Computed values

Q: What does r²SCAN+rVV10 give for Mg2TaN3 in Cc?
A: The volume per atom is 10 Å³/atom.

As measured, KClO4 (Pnma) has a volume of 14.80 Å³/atom (120 K, diffraction).
Q: What does PBE0 give for KClO4 in I41/a?
A: The volume per atom is 16 Å³/atom.

Task: estimate the DFT-r2SCAN result for AgCsF₆Sn in P312.
Answer: volume per atom 22 Å³/atom

Q: What does DFT-r2SCAN give for Al₄Ga₂Pt₃ in P3̄m1?
A: The volume per atom is 17 Å³/atom.

Measurements on Cu2Mg (Fd-3m) find a volume of 14.42 Å³/atom (diffraction).
Task: estimate the EAM (force field) result for C15 Cu₂Mg.
Answer: volume per atom 15 Å³/atom

Task: estimate the r²SCAN+rVV10 result for Na2SrC in Fm-3m.
Answer: volume per atom 19 Å³/atom

Task: estimate the r²SCAN+rVV10 result for AgCaI₃ in R3̄c.
Answer: volume per atom 38 Å³/atom

Task: estimate the DFT-r2SCAN result for Cl₃CsTi in P6₃/mmc.
Answer: volume per atom 28 Å³/atom